Ga2SiN3 (space group P-3m1) was studied in r²SCAN, where its ρ equals 5.00 g/cm³, its formation energy ΔEcp relative to the most competing phases equals 164 meV atom⁻¹ and its E_coh per atom equals 4.82 eV per atom.
Within r²SCAN, Y2Zn3Al (space group Fmmm) is found to have a ρ of 5.45 g/cm³.
Within r2SCAN+rVV10, HgNb2Te4 (space group P3m1) is found to have a ρ of 7.30 g/cm³, an E_coh per atom of 3.90 eV per atom and a density of states at the Fermi energy of 0.21 per eV per atom.
wurtz-stannite AgCd2GaSe4 was studied in r²SCAN, where its ρ equals 5.547 g/cm³, its average nearest-neighbor distance equals 2.503 Å, its a equals 8.534 Å, its unit-cell parameter b equals 7.259 Å, its unit-cell parameter c equals 6.943 Å and its average distance from the Se site to its 4 nearest neighbors equals 2.599 Å. In the lab, it shows a = 8.405, b = 7.193, c = 6.843 Å (powder X-ray diffraction, on the paper's own axes). In the lab, AgCd2GaSe4 (orthorhombic wurtzite superstructure) shows a density of 5.763 g/cm³ (calculated from lattice parameters).